{"compound": "barium telluride BaTe", "space_group": "No. 221", "experiment": "BaTe (Fm-3m): formation enthalpy -269.6 kJ/mol", "method": "r2SCAN+rVV10", "formation energy [eV per atom]": -1.97}
{"compound": "K2TiTe2Se", "space_group": "No. 36", "method": "r2SCAN+rVV10", "density [g/cm³]": 3.62, "cohesive energy [eV/atom]": 3.58}
{"compound": "TlI3", "space_group": "C2/m", "method": "derived from perturbation theory for the dielectric response (r2SCAN)", "birefringence within the layers": 2.260}
{"compound": "rhombohedral SbI3", "experiment": "band gap 2.2 eV", "method": "HSE", "remark": "doubtful: the step to a band edge, which was taken from another method's bands, may not hold here", "computed band gap [eV]": 2.63}
{"compound": "TbAl2", "space_group": "Fd-3m", "method": "BEEF-vdW", "formation energy [eV per atom]": -0.54}
{"compound": "tiemannite (HgSe)", "system": "temperature: 300", "method": "GGA-PBEsol", "Seebeck coefficient without doping at 300 K on which both models of scattering agree [μV/K]": -31}
{"compound": "ordered Ta2.5Nb0.5CN2", "space_group": "No. 8", "system": "uniaxially strained by -1.5% along [001]", "method": "GGA-PBE", "volume [Å³ per atom]": 11.7}
{"compound": "B2AsSb", "space_group": "No. 160", "system": "+4.5% (11-20) biaxial strain", "method": "HSE06@PBE", "computed smallest direct gap [eV]": 1.473}
{"compound": "CaTi(BO3)2", "space_group": "R-3", "method": "r²SCAN", "volume [Å³ per atom]": 10.4}
{"compound": "PbSbO2I", "space_group": "C2/m", "system": "no spin", "method": "vdW-DF-cx", "formation energy [eV per atom]": -1.16}
{"compound": "MgVSiO4", "space_group": "No. 74", "method": "r²SCAN", "volume [Å³ per atom]": 9.9}
{"compound": "NaLiAg2O2", "space_group": "Ibam", "method": "HSE", "computed least direct gap [eV]": 2.55}
{"compound": "lanthanum scandium gallium oxide La2ScGaO6", "space_group": "No. 14", "method": "r²SCAN", "density [g/cm³]": 6.46, "energy above competing phases [meV/atom]": 9, "cohesive energy [eV/atom]": 6.57}
{"compound": "Zr2PPo", "space_group": "No. 166", "method": "GGA-PBEsol", "volume [Å³ per atom]": 22.1}
{"compound": "Ti4Co9Be5 intermetallic", "space_group": "No. 164", "method": "r²SCAN", "formation energy [eV per atom]": -0.31}
{"compound": "rubidium zinc antimonide RbZnSb", "space_group": "No. 194", "method": "GGA-PBE", "computed band gap [eV]": 0.32}
{"compound": "BPO4", "space_group": "C2221", "experiment": "BPO4 (P3121): volume 9.48 Å³/atom (diffraction)", "method": "GGA-PBE", "volume [Å³ per atom]": 10.8}
{"compound": "lithium strontium vanadium oxide LiSrVO4", "space_group": "No. 4", "method": "r2SCAN+rVV10", "net magnetic moment [μB per atom]": 0.00}
{"compound": "Li2SnGeS4", "space_group": "Ama2", "method": "r2SCAN+rVV10", "change of the mean refractive index with pressure [10⁻³ per GPa]": 62.25, "largest stress-optic coefficient [per TPa]": 65.4, "largest acousto-optic figure of merit for longitudinal sound [10⁻¹⁵ s³/kg]": 277.1, "largest Brillouin figure n⁷p²/ρv [10⁻⁹ m² s/kg]": 5331.1}
{"compound": "TiSiP2N6", "space_group": "C2/c", "method": "DD-r2SCANH", "excess of the least direct gap over the band gap by DD-r2SCANH [eV]": 0.00}
{"compound": "CsSb(PO4)2", "space_group": "No. 147", "method": "HSE", "net magnetic moment [μB per atom]": 0.00}
{"compound": "SiO2", "space_group": "No. 141", "experiment": "SiO2 (P3121): volume 12.62 Å³/atom (diffraction)", "method": "revPBE+D3(BJ)", "volume [Å³ per atom]": 8.5}
{"compound": "lead magnesium fluoride PbMgF6", "space_group": "No. 148", "experiment": "volume 13.88 Å³/atom (diffraction)", "method": "HSE", "volume [Å³ per atom]": 15.1}
{"compound": "sodium tantalum telluride Na3TaTe4", "space_group": "No. 217", "method": "r2SCAN+rVV10", "volume [Å³ per atom]": 31.6}
{"compound": "Tb5Ni2Pb", "space_group": "I4/mcm", "method": "r²SCAN", "density [g/cm³]": 9.36, "energy above competing phases [meV/atom]": 35, "states at Fermi level [per eV per atom]": 0.90}
{"compound": "Heusler ScPt2Sn", "method": "r²SCAN", "density [g/cm³]": 12.98, "energy above competing phases [meV/atom]": 97, "cohesive energy [eV/atom]": 5.59, "states at Fermi level [per eV per atom]": 0.47}
{"compound": "PbRu(CN)4", "space_group": "P21", "method": "r2SCAN+rVV10", "volume [Å³ per atom]": 19.9}
{"compound": "zirconium molybdenum silicide ZrMoSi2", "space_group": "No. 166", "method": "GGA-PBEsol", "volume [Å³ per atom]": 17.0}
{"compound": "ordered W0.5Mo0.5SSe", "space_group": "No. 8", "system": "uniaxially strained by +1.6% along [010]", "method": "PBE+D3(BJ)", "static dielectric constant": 13.5}
{"compound": "thorium manganese boride ThMnB4", "space_group": "No. 55", "method": "r²SCAN", "density [g/cm³]": 8.44, "cohesive energy [eV/atom]": 6.19, "states at Fermi level [per eV per atom]": 0.315}
{"compound": "ordered Cd0.5Zn0.5Se", "space_group": "No. 115", "experiment": "Cd0.5Zn0.5Se (alloy, F-43m): band gap 2.1 eV (experimental value quoted from Adachi's 2009 compilation)", "method": "GW (G0W0@PBE)", "computed smallest direct gap [eV]": 1.369}
{"compound": "strontium titanium vanadium oxide Sr2TiVO6", "space_group": "No. 225", "method": "r²SCAN", "density [g/cm³]": 5.29, "energy above competing phases [meV/atom]": 11, "cohesive energy [eV/atom]": 6.23, "states at Fermi level [per eV per atom]": 0.25}